Formula, Space group, Case, Functional, Remark, Result, expt.
Fr2AgTaSe4, No. 5, -, DFT-HSE06, -, computed least direct gap 2.98 eV, -
Ca7Mg, Fm-3m, -, DFT-r2SCAN, -, volume 40.2 Å³/atom, -
KNaPd, Pnma, -, DFT-r2SCAN, -, density 3.24 g/cm³; energy above competing phases 137 meV/atom; cohesive energy 1.96 eV/atom, -
wurtzite GaN, No. 186, "biaxial ε_∥ = -1.5%, (0001) plane", DFT (LDA), -, volume 10.9 Å³/atom, unstrained GaN (P63mc): volume 11.52 Å³/atom (diffraction)
Rb2TlLuF6, No. 14, -, DFT-HSE06, -, computed least direct gap 6.21 eV; density 5.21 g/cm³; energy above competing phases 13 meV/atom, -
LuZrTc4, P63mc, -, DFT-r2SCAN, -, density 10.53 g/cm³; cohesive energy 6.16 eV/atom; states at Fermi level 0.98 per eV per atom, -
Ba2NbSbO6, No. 146, -, r2SCAN+rVV10, -, density 6.10 g/cm³; cohesive energy 5.85 eV/atom, -
CsCu4S3, No. 123, -, r2SCAN+rVV10, -, energy of formation -0.54 eV/atom, -
Sr3LaBi2, No. 71, -, SevenNet-0 (machine-learned potential), -, volume 39.2 Å³/atom, -
ZnB2N2, No. 164, -, r2SCAN+rVV10, -, density 3.66 g/cm³; energy above competing phases 29 meV/atom; cohesive energy 5.87 eV/atom; states at Fermi level 0.05 per eV per atom, -
Pd3F10, C2/m, -, DFT-r2SCAN, -, computed band gap 0.00 eV, -
LaOsSi, No. 129, -, DFT-PBE, -, density 9.08 g/cm³; energy above competing phases -48 meV/atom; cohesive energy 6.37 eV/atom; states at Fermi level 0.76 per eV per atom, -
GaAlO3, No. 160, "biaxial ε_∥ = -0.5%, (0001) plane", DFT (LDA), doubtful: it relaxed to a cell whose proportions differ from the given one's by over 8%, mean electron mass 0.32 m_e, -
wurtzite ZnS, No. 186, "biaxial ε_∥ = +1.5%, (0001) plane", DFT-PBE, -, "energy relative to the unstrained cell 3.901 meV/atom; mean in-plane stress, positive in tension 2.057 GPa", -
ZrC2, No. 191, -, PW91, -, density of states within about 0.2 eV of the Fermi level 0.319 states/eV per atom; mean Fermi velocity 8.015 10⁵ m/s, -
UPt2, No. 139, -, DFT-r2SCAN, -, density 17.65 g/cm³; energy above competing phases -61 meV/atom; cohesive energy 6.57 eV/atom; states at Fermi level 0.56 per eV per atom, -